Calculated properties

* RuCuAl2 in P4/mmm: PET-OMAD-S (machine-learned potential) (remark: without LO-TO splitting) highest optical phonon frequency at Γ 407 cm⁻¹
* LiI in Fm-3m, +2% uniaxial strain along [001], other dimensions held: DFT-PBE (remark: without LO-TO splitting) highest optical phonon frequency at Γ 109 cm⁻¹ [measured: LiI (Fm-3m): highest zone-centre phonon = 144 cm⁻¹ (film, far-infrared transmission)]
* monoclinic In4Al2P3Sb2As in Cm: PET-OMAD-S (machine-learned potential) (remark: without LO-TO splitting) highest optical phonon frequency at Γ 408 cm⁻¹
* ThO(CO3) in Pmm2: r2SCAN+rVV10 (remark: without LO-TO splitting) highest optical phonon frequency at Γ 1494 cm⁻¹
* cubic perovskite RbZnF3: PET-OMAD-S (machine-learned potential) (remark: without LO-TO splitting) highest optical phonon frequency at Γ 371 cm⁻¹
* YGa2 in P6/mmm, on the lattice of YSi2: DFT-PBEsol (remark: without LO-TO splitting) highest optical phonon frequency at Γ 305 cm⁻¹
* wurtzite CdS in P6_3mc, at p = 4.5 GPa: DFT-PBEsol (remark: without LO-TO splitting) highest optical phonon frequency at Γ 325 cm⁻¹ [measured: CdS (F-43m): highest zone-centre phonon = 246 cm⁻¹ (film, 4.1 nm, 100 K, in situ resonant Raman)]
* tetragonal BiGa2Se4 in P4/nnc: r2SCAN+rVV10 (remark: without LO-TO splitting) highest optical phonon frequency at Γ 296 cm⁻¹
* NaZnF3 in R3c: DFT-r2SCAN (remark: without LO-TO splitting) highest optical phonon frequency at Γ 512 cm⁻¹
* rutile SnO2 in P42/mnm, -2% biaxial strain in the (001) plane: DFT-PBEsol (remark: without LO-TO splitting) highest optical phonon frequency at Γ 770 cm⁻¹ [measured: unstrained SnO2 (rutile, P42/mnm): highest zone-centre phonon = 782 cm⁻¹ (single crystal, B2g, Raman active)]
* hexagonal Cu3Ni in P-6m2: PET-OMAD-S (machine-learned potential) (remark: without LO-TO splitting) highest optical phonon frequency at Γ 278 cm⁻¹
* Rb2PtTe2 in Immm: DFT-PBEsol (remark: without LO-TO splitting) highest optical phonon frequency at Γ 184 cm⁻¹
* α-Hf, +4.5% shear, axes [1-100] and [11-20]: PET-OMat-S (machine-learned potential) (remark: without LO-TO splitting) highest optical phonon frequency at Γ 97 cm⁻¹
* rhombohedral KBiTe2 in R-3m, biaxially strained by +1.6% in the (0001) plane: DFT-r2SCAN (remark: without LO-TO splitting) highest optical phonon frequency at Γ 124 cm⁻¹
* trigonal CSi5 in P31m: DFT-PBE (remark: without LO-TO splitting) highest optical phonon frequency at Γ 692 cm⁻¹
* trigonal BeZnSeTe in P3m1, biaxially strained by -0.75% in the (0001) plane: DFT-PBEsol (remark: without LO-TO splitting) highest optical phonon frequency at Γ 515 cm⁻¹